Formula; Space group; System; Theory; Result; expt.
Ir5P2Y2; R-3m, No. 166; -; r²SCAN; magnetization M 0.00 Bohr magnetons per atom; -
Au4Sr3; Immm, No. 71; -; r²SCAN; ρλ along the worst axis 25.0 ×10⁻¹⁶ Ω m²; -
O4SnZr; P2/c, No. 13; element: Zr; harmonic phonons in HSE06 (as a correction to r2SCAN's); "rms vibrational amplitude of zirconium along a single axis at 0 K with the HSE06 hybrid functional 0.0327 Å; rms vibrational amplitude of zirconium along a single axis at 298 K with the HSE06 hybrid functional 0.06 Å"; -
Ba2GaOSb; P21/m, No. 11; -; r2SCAN+rVV10; "Pugh's ratio B/G 1.84; v_l 3.50 km s⁻¹; v_t 1.97 km s⁻¹; Debye sound velocity v_D 2.19 km s⁻¹; characteristic Debye temperature Θ 210 K; amorphous limit of the lattice thermal conductivity 0.43 W/(m K)"; -
AsCe3Cl2S5; Cc, No. 9; -; r²SCAN; "S 3p PDOS per atom integrated over occupied states 4.6; centroid of the occupied S 3p PDOS (E_VBM = 0) -3.12 eV; Cl 3p PDOS per atom integrated over occupied states 5.4; centroid of the occupied Cl 3p PDOS (E_VBM = 0) -4.06 eV"; -
NiSeO4; Cmcm; -; r2SCAN+U; "Ni 3d PDOS per atom integrated over occupied states 8.2; centroid of the occupied Ni 3d PDOS (E_VBM = 0) -2.53 eV; Se 4p PDOS per atom integrated over occupied states 1.4; centroid of the occupied Se 4p PDOS (E_VBM = 0) -6.03 eV; O 2p PDOS per atom integrated over occupied states 4.9; centroid of the occupied O 2p PDOS (E_VBM = 0) -3.00 eV"; -
lithium magnesium nitride; Pnma, No. 62; -; r²SCAN; incompressibility 104 GPa; -
CoFeLaP2; I-4m2, No. 119; -; r²SCAN; "CIELAB lightness L* 76; a* (CIELAB colour) -4; colour coordinate b* 5; chroma C* 6"; -
Pr3Rh4Sn13; Pm-3n; -; r²SCAN; incompressibility 92 GPa; -
Ir2O7Sr3; P2/c, No. 13; -; r²SCAN; incompressibility 153 GPa; Ir2O7Sr3 (I4/mmm): bulk modulus = 157 GPa (298 K, synchrotron powder XRD in diamond anvil cell)
Ba2CaBiO6; R-3; -; HSE06; calculated energy gap for one spin direction 4.15 eV; -
Al2As3Cs3; P21/m, No. 11; -; HSE06; calculated band-gap energy 1.84 eV; -
dithorium oxide phosphate; Cmce, No. 64; H_i; HSE06; "transition level ε(+1/-1) measured from the VBM 4.62 eV; transition level ε(+1/-1) measured down from the CBM 2.33 eV"; -
AuRh2Si; P4/mmm, No. 123; -; r²SCAN; Fermi-level density of states g(E_F) in the presence of SOC 0.51 per eV per atom; -
P2S8SrTh; P42/mbc, No. 135; at a temperature of 600 K; r2SCAN+rVV10; "50% thermal conductivity accumulation frequency at 100 nm grain size 32 cm-1; 90% thermal conductivity accumulation frequency at 100 nm grain size 80 cm-1"; -
La2Ag3Si; Pmm2; on the lattice of La2Pt3Si; AM05; calculated band-gap energy 0.00 eV; -